Computed values

| crystal | symmetry | method | result | experimental value |
|---|---|---|---|---|
| CsHgBr3 | Pm-3m, #221 | PBE+D3(BJ) | average volume per atom 35 A^3/atom | volume 38.42 Å³/atom (diffraction) |
| Na2PbSCl2 | I4/mmm, #139 | r²SCAN | ρ_calc 4.02 g cm⁻³; decomposition energy ΔE_d (compound minus competing phases) 61 meV per atom; atomization energy per atom 3.31 eV per atom | - |